Simulation summary

## wurtzite manganous oxide
hybrid DFT (HSE06) results
remark: not the ground state; doubtful
calculated band-gap energy: 0.37 eV
lab value: MnO (Fm-3m): band gap 3.7 eV

## monoclinic ZrO2 in P21/c, -1.2% uniaxial strain along [010]
DFT-PBEsol results
calculated band-gap energy: 3.63 eV
lab value: unstrained ZrO2 (P21/c): band gap 5.5 eV

## Cd5S3Se2 in Cm
DFT-PBEsol results
calculated band-gap energy: 0.72 eV

## La5InS4 in I4/m, #87
hybrid DFT (HSE06) results
calculated band-gap energy: 0.00 eV

## Co2PdRhSe6 in R3
hybrid DFT (HSE06) results
calculated band-gap energy: 0.00 eV

## TaW2Ru in Fm-3m, #225
DFT-PBEsol results
calculated band-gap energy: 0.00 eV

## ScTi2Se4 in C2/m, #12
hybrid DFT (HSE06) results
calculated band-gap energy: 0.75 eV

## CsIrTe2 in R-3m, #166, +1.5% [0001] uniaxial strain
DD-r2SCANH results
calculated band-gap energy: 1.60 eV

## Hf2RuPdBi2 in I-42d, #122, (010) surface, 4.5 Å thick film
hybrid DFT (HSE06) results
calculated band-gap energy: 0.57 eV

## wurtzite mercury(II) selenide
sX-LDA results
calculated band-gap energy: 0.00 eV
lab value: HgSe (F-43m): band gap 0.0 eV (zero-gap material)

## PdAsO4 in Cm, #8
hybrid DFT (HSE06) results
calculated band-gap energy: 1.23 eV

## Mg3In2Se6 in R3, #146
GW (G0W0 from HSE06) results
calculated band-gap energy: 2.65 eV

## Au5BiS4 in P-1, (100) surface, 12.1 Å film
hybrid DFT (HSE06) results
calculated band-gap energy: 1.12 eV

## BaHSeI in P6_3mc, #186, using the BaHSI cell parameters
DD-PBE0 results
calculated band-gap energy: 5.10 eV

## Y4Zn3Ga in R-3m, #166, +3.6% [1-100] uniaxial strain
DFT (LDA) results
calculated band-gap energy: 0.00 eV

## La4NiGe3 in Pmm2
DFT (r2SCAN) results
calculated band-gap energy: 0.00 eV

## corundum-type Mg4Ta2O9 in P-3c1
r2SCAN0 results
calculated band-gap energy: 7.18 eV

## corundum-type gallium sesquioxide
GW (G0W0 from r2SCAN) results
calculated band-gap energy: 5.22 eV
lab value: band gap 5.1 eV (α, corundum)

## IrPt5Ni3 in P31m
PBEsol+SOC results
calculated band-gap energy: 0.00 eV

## TbCuOS in P4/nmm, #129
hybrid DFT (HSE06) results
remark: 4f levels left out
calculated band-gap energy: 2.73 eV

## Mn5Ti(PO4)6 in P1, #1
hybrid DFT (HSE06) results
calculated band-gap energy: 1.91 eV

## MgY2Ni4Si3 in P-4m2, #115
HSE12 results
calculated band-gap energy: 0.00 eV

## In3Se4 in R-3m, #166
DFT (LDA) results
calculated band-gap energy: 0.00 eV
lab value: In3Se4 (phase not stated): optical gap 0.55 eV (approximate, self-doped n-type)

## LaNiZr2N4 in Cmcm
DFT (r2SCAN) results
calculated band-gap energy: 0.00 eV